Crystal & Symmetry & Case & Method & Remark & Result & experiment \\
\hline
cubic InP (100) covered by rocksaline MgMoN$_2$ (10$\bar{1}$2) & - & - & r2SCAN+rVV10 with HSE06 band edges & - & valence offset (film less substrate) 0.501 eV; conduction offset (film less substrate) 0.398 eV & - \\
KCaMnCl5 & C2/c & - & r2SCAN+U+rVV10 shifted to the HSE06 gap & - & refractive index at long wavelengths 1.63; electronic permittivity 2.66; refractive index at 589 nm 1.65; birefringence at long wavelengths 0.018; birefringence at 589 nm 0.020; Abbe number 44 & - \\
Cu1 La2 Li1 O2 Te2 & No. 115 & - & r²SCAN & - & electron mass (in the ab plane) 1.1 m_e; electron mass (along c) 0.92 m_e & - \\
BiInSe3 & Cmc21 & - & HSE06 + spin-orbit coupling & - & undoped Seebeck coefficient with scattering by density of states (600 K) -858 μV/K; undoped Seebeck coefficient with scattering by density of states (900 K) -580 μV/K & - \\
Al5 As1 P4 & No. 160 & - & r²SCAN & without LO-TO splitting & highest zone-center phonon frequency 477 cm-1 & - \\
B4 Ir9 Mn3 & No. 160 & - & r2SCAN, by a search for non-collinear orders & - & net moment with spins free to turn 0.00 μB per formula unit & - \\
Al1 Ba2 Bi1 Sb1 & No. 59 & - & r2SCAN+rVV10 & metallic, and in good metals electrons carry most of the heat & bulk over shear modulus 2.01; longitudinal sound speed 3.00 km/s; transverse sound speed 1.64 km/s; mean sound speed 1.83 km/s; Debye temperature 162 K; minimum lattice thermal conductivity 0.31 W/(m K) & - \\
Al1 Cu1 F6 & No. 148 & - & r²SCAN & - & elastic constant (C15) -7.5 GPa & - \\
Cu1 Fe1 S2 & No. 122 & - & r2SCANh & - & theoretical least direct gap 1.48 eV; density 4.17 g/cm³; energy above competing phases -44 meV/atom & density 4.088 g/cm³ (chalcopyrite); Cu1 Fe1 S2 (I-42d): smallest direct gap 0.76 eV (film, spectroscopic ellipsometry) \\
Cs1 H1 O1 & No. 36 & - & LDA & - & lowest optical phonon at the zone centre (negative if imaginary) 76.68 cm⁻¹ & - \\
melt-quenched amorphous Zr–O (33.3 at.% Zr and 66.7 at.% O) & - & Ni interstitial defect (Ni$_{i}$), avg. over sites & HSE06 & this method missed its lab check; a learned potential made the glass & vertical level above valence band (charge +3 to +2) 2.20 eV; vertical level below conduction band (charge +3 to +2) 3.01 eV; vertical level above valence band (charge +2 to +1) 4.38 eV; vertical level below conduction band (charge +2 to +1) 0.82 eV; vertical level above valence band (charge +1 to +2) 1.55 eV; vertical level below conduction band (charge +1 to +2) 3.66 eV & - \\
Ir2 Sn1 Y5 & No. 140 & - & r²SCAN & - & volume 25.6 Å³/atom & - \\
4H-SiC & - & - & r²SCAN & - & energy above hull 0.0 meV/atom; cohesive energy 6.44 eV/atom; density 3.22 g/cm³ & density 3.2 g/cm³ (4H); SiC (phase not stated): cohesive energy 1227 kJ/mol (0 K) \\
Al2 In1 N4 Sc1 & No. 10 & - & PET-MAD-S 1.6 (machine-learned potential) & - & bulk modulus 227 GPa & - \\
Cu2 O3 & No. 167 & - & r²SCAN & without LO-TO splitting & highest zone-center phonon frequency 591 cm-1 & - \\
In0.25Ga0.75As0.3125P0.6875/In0.375Al0.625As0.125P0.875 on GaAs(001) & - & - & HSE06 + spin-orbit coupling & - & electron barrier from the first layer into the second -0.0563 eV; hole barrier from the first layer into the second 0.463 eV; theoretical first layer's gap 1.71 eV; theoretical second layer's gap 2.11 eV & - \\
Cu7Si2 & P-3m1 & - & r²SCAN & - & density of states within about 0.2 eV of the Fermi level 0.231 states/eV per atom & - \\
Cu1 Se7 Si1 Tb3 & No. 173 & Mg atom occupying a Tb lattice site (MgTb) & r2SCAN with HSE06 band edges & further charges may be stable; 4f levels left out & transition level above valence band (0/-1) 0.43 eV; transition level below conduction band (0/-1) 1.92 eV & - \\
As2 Cu2 U1 & No. 164 & - & HSE06 & - & theoretical band gap 0.00 eV & - \\
Ag7Ga2Al2 & Imm2 & - & r²SCAN & - & permittivity at 633 nm (ε1) -8.0; permittivity at 633 nm (ε2) 17 & - \\
Mn1 Pd1 Si2 Y1(100) surface & No. 119 & film 6.0 angstroms in thickness & HSE06 & - & theoretical band gap 0.00 eV & - \\
Ba2Au3Al4Sn & P-4m2 & - & r²SCAN & - & permittivity at 633 nm (ε1) -5.4; permittivity at 633 nm (ε2) 17 & - \\
Al1 Ca1 Ni2 & No. 194 & - & r²SCAN & - & width of hyperbolic range 0.16 eV; mean interband ε2 from 800 to 2500 nm 12 & - \\
As1 Pd5 Tl1 & No. 123 & - & r²SCAN & - & resistivity rise at 300 K 0.35 % per K; resistivity at 77 K 2.7 μΩ cm; resistivity of 8nm wire along best of three axes at 300 K 42 μΩ cm; current weighted mean free path at 300 K 26 nm; Drude lifetime at 300 K 33 fs; electronic thermal conductivity by Wiedemann Franz at 300 K 51 W/(m K) & - \\
Al1 Pt2 Sb1 Zr2 & No. 122 & free carriers (electrons) & HSE06 + spin-orbit coupling & - & Seebeck coefficient at 600 K (doping 1e+18 per cm³) -666 μV/K; Seebeck coefficient at 600 K (doping 1e+19 per cm³) -468 μV/K; Seebeck coefficient at 600 K (doping 1e+20 per cm³) -276 μV/K; Seebeck coefficient at 600 K (doping 1e+21 per cm³) -107 μV/K & - \\
Pb5 Sn1 Te6 & No. 12 & biaxially strained by +2.25% in the (100) plane & PET-MAD-S 1.6 (machine-learned potential) & without LO-TO splitting & highest zone-center phonon frequency 104 cm-1 & - \\
Cd4 Hg1 Te5 & No. 119 & - & optB88-vdW & doubtful: it includes the strain energy of another functional's geometry & formation energy -0.33 eV/atom & - \\
La3 Nb1 O7(110) surface & No. 63 & terminated by a half-occupied layer of O, with O beneath, from the bulk band edges & HSE06 & - & surface ionization energy 6.36 eV & - \\
S1 Se1 Te2 Zn4 & No. 160 & - & PBEsol & - & lowest optical phonon at the zone centre (negative if imaginary) 35.35 cm⁻¹ & - \\
Ca1 Ga2 Mg3 & No. 12 & - & r²SCAN & - & states at the Fermi level per eV per atom of its element (Ca 3d) 0.33; states at the Fermi level per eV per atom of its element (Ga 4s) 0.028; states at the Fermi level per eV per atom of its element (Ga 4p) 0.67 & - \\
Hf2 Zn1 Zr3 & No. 123 & - & PET-OMat-S (machine-learned potential) & - & lowest optical phonon at the zone centre (negative if imaginary) 53.52 cm⁻¹ & - \\
beta-MoGe2 & I4/mmm & holes & HSE06 + spin-orbit coupling & - & highest power factor over relaxation time (300 K) 0.24 ×10¹⁰ W/(m K² s); highest power factor over relaxation time (600 K) 2.5 ×10¹⁰ W/(m K² s); highest power factor over relaxation time (900 K) 6.8 ×10¹⁰ W/(m K² s) & - \\